Computed values

Experiment gives CuBi2O4 (P4/ncc) a volume of 14.96 Å³/atom (2 K, diffraction). r2SCAN gives CuBi2O4 (C2/c) a mean atomic volume of 15.4 Å³ per atom. PET-OMat-S (machine-learned potential) gives RuCo2PdGe2 (P-6m2) a mean atomic volume of 13.4 Å³ per atom. r2SCAN gives CuCa2PS (P63/mmc) a mean atomic volume of 20.2 Å³ per atom. Measurements on ReO3 (Pm-3m) find a volume of 13.02 Å³/atom (diffraction). PBE predicts that cubic ReO3 (Pm-3m) has a mean atomic volume of 13.3 Å³ per atom.